With r2SCAN, we obtain for La3AgAl2 in P4/mmm, tetragonal a reflectance trough wavelength of 550 nm and a reflectance at the dip of 58 %.

With r2SCAN, we obtain for Nb3Cr3C in Fd-3m, cubic (at T = 600 K) a median mean free path of heat-carrying phonons of 57 nm, a median vg of heat-carrying phonons of 3.7 km s⁻¹ and a median phonon lifetime (heat-carrying modes) of 12 ps.

With r2SCAN and r2SCAN+rVV10, we obtain for ordered Bi2Te1.5Se1.5 in Cm, monoclinic a maximum polar-mode LO frequency ωLO of 165 cm-1.

With r2SCAN+rVV10, we obtain for Cs8Sb2Se in Immm, orthorhombic a mean atomic volume of 47.7 A^3/atom.

With r2SCAN, we obtain for Li2B6O9F2 in Cc a density of 2.22 g/cc, a formation energy ΔEcp relative to the most competing phases of -2 meV/atom and a cohesion energy of 6.24 eV/atom.

With r2SCAN, we obtain for LiInSiF6 in P312 an effective mass of conduction electrons within the a–b plane of 0.70 m_e and an electron effective mass along the c axis of 1.9 m_e.

With r2SCAN+rVV10, we obtain for K3MnPu2S6 in C2/m, monoclinic a Mn local moment of 4.43 Bohr magnetons and a Pu local moment of 4.42 Bohr magnetons.

With r2SCAN, we obtain for ZrRhAl in P-62m, hexagonal an abs(CQ) for Al of 2.29 MHz and a highest Al NQR frequency of 0.653 MHz.

Calculations on CuZr2As3 in P-4m2 with N12 yield a lowest optical-branch frequency at the BZ center (negative for an imaginary mode) of 72.13 cm-1.

Calculations on La2AgInTe5 in Cmc21, orthorhombic with r2SCAN+rVV10 yield a density of 6.76 g/cc.

With a learned potential, we obtain for amorphous Si–Al–Y–O–N (23.8 at.% Si, 11.9 at.% Al, 2.7 at.% Y, 45.6 at.% O and 16 at.% N) a density of 2.869 g/cc, a number density of 79.137 atoms/nm³ and a mean coordination of the cations of 4.241.

With r2SCAN+rVV10 shifted to the HSE06 gap, we obtain for Cs2NbCl6 in I4/mmm, tetragonal a calculated onset energy in excess of the band gap Eg of 0.01 eV, a lowest photon energy with direct absorption coefficient α_dir ≥ 10 μm⁻¹ of 4.41 eV, an α_dir(589 nm) of 1.6 per μm and an ideal PCE at 0.5 μm absorber thickness (direct transitions only) of 14.9 %.

Calculations on pyrite-type SiN2 (+1.2% equibiaxial strain in (001)) with MACE-MPA-0 (machine-learned potential) yield a total energy per atom referenced to zero strain of 3.836 meV/atom and a mean biaxial stress (tension positive) of 6.608 GPa.

With r2SCAN+rVV10, we obtain for C22H16N2O14 in P-1, triclinic a distance between the nearest hydrogen and oxygen atoms of 0.99 Å, a distance between the nearest carbon and hydrogen atoms of 1.08 Å, a distance between the nearest carbon and oxygen atoms of 1.22 Å, a distance between the nearest oxygen and nitrogen atoms of 1.30 Å and a minimum C–C interatomic distance of 1.37 Å.

Calculations on Mg3Be4Te7 in C2 with G0W0@r2SCAN (with r2SCAN's spin-orbit coupling added) yield a calculated G0W0+SOC direct band gap of 3.54 eV and a calculated energy difference between the lowest direct and fundamental quasiparticle gaps (G₀W₀ including spin–orbit coupling) of 0.28 eV.

Calculations on Na2AlSi3O8(OH) in P-1, triclinic with r2SCAN shifted to the HSE06 gap yield a long-wavelength refractive index of 1.51, a high-frequency dielectric constant of 2.28, a refractive index n (λ = 589 nm) of 1.52, a Δn(λ → ∞) of 0.028, a Δn(589 nm) of 0.029 and an Abbe number (νd) of 78. Experiment gives it a refractive index of 1.508 (ussingite, at 589 nm, biaxial crystal) and a size of the birefringence of 0.039 (ussingite, single crystal, at 589 nm).

Calculations on cubic perovskite SrGeO3 with r2SCAN+rVV10 yield a mean atomic volume of 10.9 A^3/atom. When SrGeO3 (C2/c) is measured, the volume is 15.91 Å³/atom (293 K, diffraction).

With r2SCAN, we obtain for Sr2Ca2AsBiO in I4mm, tetragonal (+1.5% equibiaxial strain in (110)) (remark: doubtful) a harmonic mean of the directional hole effective masses of 0.317 m_e.

Calculations on DyMn2Si2 in I4/mmm, tetragonal with r2SCAN yield a n(Dy 5d) per atom summed over filled states of 2.3, a dysprosium 5d band centre (filled states only, Fermi level at zero) of -2.76 eV, a n(Mn 3d) per atom summed over filled states of 5.9, a manganese 3d band centre (filled states only, Fermi level at zero) of -2.16 eV, a n(Si 3p) per atom summed over filled states of 3.1 and a silicon 3p band centre (filled states only, Fermi level at zero) of -3.33 eV.

With r2SCAN+rVV10, we obtain for HgHfS2 in P3m1, trigonal an E_form of -1.30 eV/atom.

With r2SCAN, we obtain for Cu4Zn2SiGeS8 in C2 (remark: doubtful: it includes the strain energy of another functional's geometry) a mixing enthalpy with respect to I-4 Cu2ZnGeS4 and I-4 Cu2ZnSiS4 of 1.145 meV/atom.

Calculations on TiNi2Si2 in I4/mmm, tetragonal with HISS yield a calculated E_gap of 0.00 eV.

Calculations on CsSrBr3 (100) in Pnma, orthorhombic with r2SCAN yield a γ_surf of 0.24 J m-2.

With r2SCAN, we obtain for Ba2WO5 in Pca21, orthorhombic a high-frequency dielectric constant of 3.61, a minimum optical phonon frequency at q = 0 of 8 cm-1, a highest phonon frequency at Γ with the non-analytical term correction of 926 cm-1 and a mean infrared-active phonon frequency of 16 cm-1.